Ba2PtAu (space group Amm2) / SevenNet-l3i5 (machine-learned potential) (remark: without LO-TO splitting) / highest-frequency Γ mode without LO–TO splitting: 92 cm-1
NbRhGe (space group F-43m) / LDA (remark: without LO-TO splitting) / highest-frequency Γ mode without LO–TO splitting: 251 cm-1
Zr3SSe5 (space group P3m1), -1% biaxial strain in the (0001) plane / HSE06+D3(BJ) (remark: without LO-TO splitting) / highest-frequency Γ mode without LO–TO splitting: 340 cm-1
Li7SbO6 (space group R3) / r2SCAN (remark: without LO-TO splitting) / highest-frequency Γ mode without LO–TO splitting: 700 cm-1
HfZr$_4$MoN$_6$ (space group P3m1) / PET-MAD-S 1.6 (machine-learned potential) (remark: without LO-TO splitting) / highest-frequency Γ mode without LO–TO splitting: 640 cm-1
ZnGeP$_2$ (zinc germanium phosphide) (space group P-4m2), +3% biaxial strain parallel to (001) / PBEsol (remark: without LO-TO splitting) / highest-frequency Γ mode without LO–TO splitting: 352 cm-1; vs lab value: unstrained ZnGeP2 (I-42d): highest zone-centre phonon 399 cm⁻¹ (optical phonon spectroscopy)
Ti$_3$Ru (space group Immm) / PBEsol (remark: without LO-TO splitting) / highest-frequency Γ mode without LO–TO splitting: 290 cm-1
Cs2ZnF5 (space group P4/mmm), +2% biaxial strain in the (001) plane, other dimensions held / r2SCAN (remark: without LO-TO splitting) / highest-frequency Γ mode without LO–TO splitting: 465 cm-1
SrMgZrPt$_2$ (space group I-4m2) / vdW-DF2 (remark: without LO-TO splitting) / highest-frequency Γ mode without LO–TO splitting: 266 cm-1
VRu$_3$ (space group P6$_3$/mmc) / r2SCAN (remark: without LO-TO splitting) / highest-frequency Γ mode without LO–TO splitting: 250 cm-1
Cu3PtO6 (space group R3) / r2SCAN (remark: without LO-TO splitting) / highest-frequency Γ mode without LO–TO splitting: 615 cm-1
C15 NbCr$_2$, ε_[110] = -2.4%, uniaxial / r2SCAN (remark: without LO-TO splitting) / highest-frequency Γ mode without LO–TO splitting: 413 cm-1
Nb$_2$Pt$_3$ (space group Immm) / PBEsol (remark: without LO-TO splitting) / highest-frequency Γ mode without LO–TO splitting: 218 cm-1
W$_2$SSe$_3$ (space group P-1) / rVV10 (remark: without LO-TO splitting) / highest-frequency Γ mode without LO–TO splitting: 394 cm-1
trigonal ordered Rb₀.₅K₁.₅NaAs (space group P3m1), -2% uniaxial strain along [11-20] / PET-OMat-S (machine-learned potential) (remark: without LO-TO splitting) / highest-frequency Γ mode without LO–TO splitting: 164 cm-1
L12 Pt$_3$Ge / vdW-DF-cx (remark: without LO-TO splitting) / highest-frequency Γ mode without LO–TO splitting: 181 cm-1
YAl (space group Cmcm) / r2SCAN (remark: without LO-TO splitting) / highest-frequency Γ mode without LO–TO splitting: 339 cm-1
BiInS3 (space group P21/m), -0.8% biaxial strain in the (010) plane / r2SCAN (remark: without LO-TO splitting) / highest-frequency Γ mode without LO–TO splitting: 313 cm-1
MgSc2Ir (space group P4/mmm) / PET-OMat-S (machine-learned potential) (remark: without LO-TO splitting) / highest-frequency Γ mode without LO–TO splitting: 258 cm-1
CdZnPb$_2$Sb$_4$ (space group I-4) / PET-OMAD-S (machine-learned potential) (remark: without LO-TO splitting) / highest-frequency Γ mode without LO–TO splitting: 191 cm-1
Ni2Cu2InSn (space group I4mm) / HSE06 (remark: without LO-TO splitting) / highest-frequency Γ mode without LO–TO splitting: 224 cm-1
HfOS (space group P213), +1.5% uniaxial strain along [001] / PBEsol (remark: without LO-TO splitting) / highest-frequency Γ mode without LO–TO splitting: 596 cm-1
FeCoNi$_2$ (space group P4/mmm) / PBEsol (remark: without LO-TO splitting) / highest-frequency Γ mode without LO–TO splitting: 288 cm-1
Rb$_2$YScSe$_4$ (space group P2/m) / PBEsol (remark: without LO-TO splitting) / highest-frequency Γ mode without LO–TO splitting: 243 cm-1